Calculated properties

| Crystal | Space group | Case | Method | Remark | Result | experiment |
|---|---|---|---|---|---|---|
| ThCo | Cmcm | - | r2SCAN | - | λ 0.47; percentage of the electron-phonon coupling constant λ from the three lowest branches 48 %; superconducting transition temperature 0.48 K; Tc^aniso 0.55 K; Tc (McMillan) 0.56 K; superconducting transition temperature from the Allen–Dynes formula 0.57 K | - |
| C16H22O8 | P-1 | at 2 GPa | r2SCAN+D3(BJ) | doubtful: two programs disagree under rVV10 | harmonic mean of the directional hole effective masses 2.194 m₀ | - |
| wurtzite GaN | P63mc | Ca on Ga's site next to Ca on Ga's site | HSE06 | shallow levels aren't counted | lowest stable net charge -2 e | - |
| C8H8INO | P21/c | - | r2SCAN+rVV10 | - | mean atomic volume 11.1 Å³ per atom | - |
| Pd5Sb | C2/m | - | r2SCAN | - | absorptive part of the interband relative permittivity at 0.5 eV 75; absorptive part of the interband relative permittivity at 0.75 eV 59; absorptive part of the interband relative permittivity at 1 eV 48; absorptive part of the interband relative permittivity at 1.25 eV 37; absorptive part of the interband relative permittivity at 1.5 eV 28; absorptive part of the interband relative permittivity at 2 eV 19 | - |
| Ca6PtO8 | Fm-3m | - | r2SCAN | - | platinum 5d occupation number per atom 7.7; occupied Pt 5d band centre relative to the VBM -3.32 eV; oxygen 2p occupation number per atom 5.3; occupied O 2p band centre relative to the VBM -2.35 eV | - |
| Ni4ZnIn | C2/m | - | r2SCAN | - | stiffness matrix element C44 101 GPa; stiffness matrix element C55 51.5 GPa; stiffness matrix element C66 91.7 GPa; stiffness matrix element C15 14.8 GPa; stiffness matrix element C25 6.4 GPa; stiffness matrix element C35 -11.9 GPa | - |
| ZnPtTeO6 | P312 | - | r2SCAN | - | calculated smallest valence-to-conduction band separation at the same k-point 2.42 eV | - |
| KCa4Hg2TlC16 | C2/m | - | r2SCAN+rVV10 | - | B0 87 GPa | - |
| RbAgHfTe3 | Cmcm | - | r2SCAN+rVV10 | - | mean atomic volume 31.1 Å³ per atom | RbAgHfTe3 (P21/m): volume 31.51 Å³/atom (diffraction) |
| VRh4Pt | Cmmm | - | r2SCAN | - | ⟨V_Bader⟩(V) 8.9 Å^3; ⟨V_Bader⟩(Rh) 14.4 Å^3; ⟨V_Bader⟩(Pt) 16.4 Å^3 | - |
| Ca6GaN5 | P63/mcm | Pr-for-Ca substitution (Pr_Ca) | HSE06 | 4f levels left out | (+1/0) level relative to the valence band maximum 1.60 eV; (+1/0) level's depth below the conduction band minimum 0.03 eV | - |